formula  space group  case  functional  remark  result  expt.
rhodium (001) on top of polar orthorhombic hafnia-structured hafnium oxide (100)  -  -  r²SCAN+rVV10 with HSE06 band edges  -  φBn 2.49 eV  -
calcium iron chromium oxide (Ca4Fe3CrO10)  No. 14  -  DFT (r2SCAN)  -  mean local plus induced spin moment per Cr atom 2.73 Bohr magnetons  -
ordered CdS0.5Se0.5  No. 122  -  r²SCAN+rVV10  -  formation enthalpy -0.78 eV atom⁻¹  -
cesium gold iodide (Cs3Au2I)  No. 71  -3% [001] uniaxial strain  hybrid DFT (HSE06)  -  min. optical phonon freq. at Γ (imag. as negative) 26.17 cm^-1  -
GeHg2Na2Sn  No. 187  -  PBEsol+SOC  -  density of states N(E) averaged over approximately EF ± 0.2 eV 0.314 states/eV per atom  -
intermetallic Ru4Ga3Sn  No. 123  -  DFT (r2SCAN)  -  L* value 70; CIELAB a* (+ red, − green) -8; CIELAB b* (+ yellow, − blue) -5; C*ab 10  -
Cu2GeMgSTe3  No. 8  -  DFT (r2SCAN)  -  computed Kane energy parameter of the lowest vertical band-to-band transition 0.85 eV  -
Cm2SnI2  No. 164  -  r²SCAN+rVV10  -  electron mass m* in the basal (ab) plane 0.27 m_e; electron m* (∥ c) 1.1 m_e  -
intermetallic PdAuSn4  No. 123  -  DFT (r2SCAN)  -  L* value 87; CIELAB a* (+ red, − green) 2; CIELAB b* (+ yellow, − blue) 9; C*ab 9  -
intermetallic LaAg2Sn2  No. 139  neutral V_{Sn}, 25 atoms per supercell  DFT (r2SCAN)  -  mean outward displacement of first-shell atoms from the defect site -0.392 Å; maximum host-atom displacement 0.672 Å  -
La2Pd2Ag  P4/mbm  -  DFT (r2SCAN)  -  Tc with μ* = 0.10 2.0 K; Tc with μ* = 0.16 0.86 K  -
chalcopyrite CuInTe2  -  +2% biaxial strain parallel to (001), zero out-of-plane strain  hybrid DFT (HSE06)  -  computed E_gap 0.90 eV  unstrained CuInTe2 (I-42d): band gap 0.96 eV
hafnium arsenide (HfAs)  No. 160  -  r²SCAN+rVV10  -  formation enthalpy -1.13 eV atom⁻¹  -
SrAlSiH  P3m1  (10-10) surface, ending in AlH over Si, from the bulk band edges  DFT (r2SCAN)  -  CBM depth below vacuum 4.71 eV  -
intermetallic Ag2Au3Zn7  No. 10  -  DFT (r2SCAN)  -  dNN(Au–Zn) 2.58 Å; dNN(Ag–Zn) 2.59 Å; nearest-neighbour Zn–Zn distance 2.63 Å  -
CsZn2In2F7  R32  -  DFT (r2SCAN)  -  m*_DOS (electrons) 2.9 m_e; effective conduction band density of states (300 K) 1.3e+20 per cm³; CB1–CB2 separation 1.62 eV; effective mass of a hole (m*h) 0.71 m_e; hole density-of-states effective mass 0.78 m_e; VB effective density of states at room temperature 1.7e+19 per cm³  -
a-Ta0.6Zr0.32Si0.08O2.3  -  -  r²SCAN+rVV10  a learned potential made the glass; this method failed its lab check; its conductivities tend to be low  thermal conductivity (Allen-Feldman, 600 K) 0.856 W/m-K  -
ZrV2N  P4/nmm  -  DFT-PBEsol  -  min. optical phonon freq. at Γ (imag. as negative) 98.72 cm^-1  -
strontium magnesium phosphide (SrMg5P4)  No. 164  -  DFT (LDA)  -  average volume per atom 20.3 Å^3/atom  -
intermetallic NbMoAl  No. 74  -  DFT-PBEsol  -  average volume per atom 16.1 Å^3/atom  -
intermetallic La5InAl5  No. 187  -  DFT (r2SCAN)  -  absorption cross section per unit volume of a small sphere in water from 400 to 700 nm 14 μm²/μm³; absorption cross section per unit volume of a small sphere in water from 700 to 1350 nm 4.3 μm²/μm³  -
intermetallic Cr2FeAl  No. 71  -  DFT (r2SCAN)  -  average volume per atom 12.4 Å^3/atom  -
intermetallic CrRu3Ga2  No. 123  -  DFT (r2SCAN)  -  interband ε2 at 3 eV 20; interband ε2 at 5 eV 8.3  -
Ag3PTe4  Pmn21  -  r²SCAN with spin–orbit coupling  The undoped crystal's own electrons and holes change the coefficient by 10 μV/K or more up to 10¹⁸ per cm³ at 300 K, up to 10¹⁹ at 600 K and up to 10²⁰ at 900 K, and the second set's often at heavier doping and lower temperature too. Those values hang on the gap, and on giving electrons and holes the same relaxation time. r2SCAN usually makes a gap too narrow. HSE06 gives these bands a gap of 0.52 eV  intrinsic σ/τ at 600 K 0.73 ×10¹⁸ per Ω m s; intrinsic σ/τ at 900 K 2.2 ×10¹⁸ per Ω m s  -
CsV(SO4)2  P-3  at 300 K  r²SCAN+U  -  phonon thermal conductivity (κph) 1.9 W/m-K; heat capacity at constant volume (Cv) 1.78 MJ/(m³ K)  -
B3 OZn  -  +1.6% biaxial strain parallel to (110)  MACE-MPA-0 (machine-learned potential)  -  average volume per atom 12.6 Å^3/atom  unstrained OZn (P63mc): volume 11.80 Å³/atom (diffraction)
barium tin oxide (Ba2Sn3O8)  No. 11  gap: HSE06, wavelength: 589, thickness: 500  r²SCAN with independent particles and HSE06's gap, at 589 nm  -  sub-direct-gap refractive index n(589 nm) 1.83; double refraction at 589 nm (if that is longer than the direct-gap wavelength) 0.064  -
C6H10N2Na2O10S2Zn  No. 14  -  r²SCAN+rVV10  -  mean atoms-in-molecules (AIM) basin volume for S 5.0 Å³  -
potassium chromium oxide (K3CrO4)  No. 42  -  r²SCAN+U  -  effective electron mass in the b direction 7.6 m_e; electron m* (∥ c) 10 m_e; electron effective mass along [100] 42 m_e  -
Ima2 Ca2Al2O5(010) on P42/nmc HfO2(100)  -  -  r²SCAN+rVV10  -  work of separation per unit area 2.08 J/m^2; minimum atom–atom distance between film and substrate 1.75 Å; dipole-induced potential shift at the interface 0.38 eV  -
PtS2Se4Zr2  No. 156  -  r²SCAN+rVV10  -  second-order elastic constant C13 12.79 GPa; second-order elastic constant C33 36.06 GPa; second-order elastic constant C44 13.97 GPa; Poisson's ratio (Voigt–Reuss–Hill average) 0.217  -
gallium arsenide (GaAs)  No. 136  -  hybrid DFT (HSE06)  -  computed E_gap 1.32 eV  GaAs (sphalerite, F-43m): band gap 1.42 eV (298 K)